Computed values

Cu2HgSnS2Se2 (space group C2) / DFT-PBEsol / arithmetic mean of the Voigt and Reuss shear moduli: 22.86 GPa / polycrystalline Young's modulus (Hill): 61.69 GPa / isotropic Poisson ratio (VRH): 0.349 / polycrystalline longitudinal elastic wave velocity v$_l$: 3.991 km s⁻¹ / transverse wave speed c$_T$ in a polycrystalline solid: 1.922 km s⁻¹ / Debye temperature from elastic constants: 228.1 K
EuIn2As2 (space group P63/mmc) / HSE06+D3 / calculated band gap: 0.06 eV; vs experiment: EuIn2As2 (P63/mmc): band gap = 0.1 eV (doped, infrared interband onset)